Compound & Space group & Method & Remark & Result & lab value \\
\hline
beryllium orthosilicate (Be$_{2}$SiO$_{4}$) & I-42d, #122 & r2SCAN, harmonic, at constant volume & - & harmonic heat capacity C$_{V}$ at 298 K (r2SCAN) 94.5 J/(mol K) & Be2SiO4 (R-3): heat capacity 95.62 J/(mol K) (298.15 K, evaluated compilation) \\
La$_{8}$CoRhAu$_{2}$ & P2/m, #10 & r²SCAN & - & energy above the convex hull 89 meV atom⁻¹; crystal binding energy relative to isolated atoms 4.44 eV atom⁻¹; Fermi-level density of states 1.09 per eV per atom; Sommerfeld constant without mass enhancement 30.7 mJ/(mol K²); calculated density 7.31 g cm⁻³; E$_{form}$ (SOC) -0.415 eV atom⁻¹ & - \\
Ru$_{3}$MoN$_{2}$ & P3m1, #156 & PBEsol+DMFT & - & Sommerfeld coefficient 11.268 mJ/(mol K²) & - \\
Ga$_{2}$AlN$_{3}$ & Imm2, #44 & r²SCAN & - & S$_{vib}$ at 50 K 2.4 J/(mol K); S$_{vib}$ at 100 K 15.0 J/(mol K); S$_{vib}$ at 200 K 49.2 J/(mol K); S$_{vib}$ at 298 K 83.4 J/(mol K); S$_{vib}$ at 600 K 166.2 J/(mol K); S$_{vib}$ at 1000 K 237.6 J/(mol K) & - \\
Nb4GaS8 & F-43m & PBEsol+DMFT & - & Sommerfeld coefficient 17.47 mJ/(mol K²) & - \\
Au$_{5}$Sn:Zn,Sb (2 Zn_Au per 20 Au sites, 1 Sb_Sn per 4 Sn sites) & - & r²SCAN & it fails the test of stability & volume change on formation from the elements 0.0985 %; heat of formation -0.0472 eV/atom; formation energy relative to competing phases 0.055 eV/atom & - \\
4H hexagonal metallic silver & - & r²SCAN & - & dimensionless electron–phonon coupling (EPC) strength λ 0.15; relative contribution of the three lowest phonon branches to λ 25 %; superconducting transition temperature 0.00 K; anisotropic T$_{c}$ 0.00 K; phonon-enhanced Sommerfeld coefficient 0.72 mJ/(K² mol of formula units); density of states at the Fermi level for both spins 0.27 per eV per atom & Ag (Fm-3m): electron–phonon coupling constant 0.11 (tunnelling), Sommerfeld coefficient 0.65 mJ/(mol K²) (data above 1 K, low-temperature calorimetry) \\
Tb6CoTe2 & Pmc21 & r2SCAN+rVV10 & - & energy above the convex hull 3 meV atom⁻¹; Fermi-level density of states 0.68 per eV per atom; Sommerfeld constant without mass enhancement 14.49 mJ/(mol K²); calculated density 8.92 g cm⁻³; net magnetisation without the 4f contribution 0.00 μB per formula unit; E$_{form}$ (SOC) -0.764 eV atom⁻¹ & - \\